Within LDA, GeSiC2 (R3m) (P = 15 GPa) is found to have a volume per atom of 10.6 Å³/atom.

V5Mg8O16 (P1) was studied in r2SCAN+U, where its volume per atom equals 10.1 Å³/atom.

Measurements on MnGeO3 (Pbca) find a volume of 12.07 Å³/atom (diffraction). Within r2SCAN+U, MnGeO3 (C2/c) is found to have a volume per atom of 11.9 Å³/atom.

Within r2SCAN, Rh4VHf5 (P4/mmm) is found to have a volume per atom of 17.4 Å³/atom.

Ce2GeN4 (Fd-3m) was studied in r2SCAN, where its volume per atom equals 14.8 Å³/atom.

Within r2SCAN+rVV10, AgHfF6 (C2/m) is found to have a volume per atom of 17.3 Å³/atom.

Within SevenNet-0 (machine-learned potential), ZnRb2GeSe4 (P4/nbm) is found to have a volume per atom of 29.8 Å³/atom.

Ga2Mo3TaC2 (P3m1) was studied in r2SCAN, where its volume per atom equals 13.5 Å³/atom.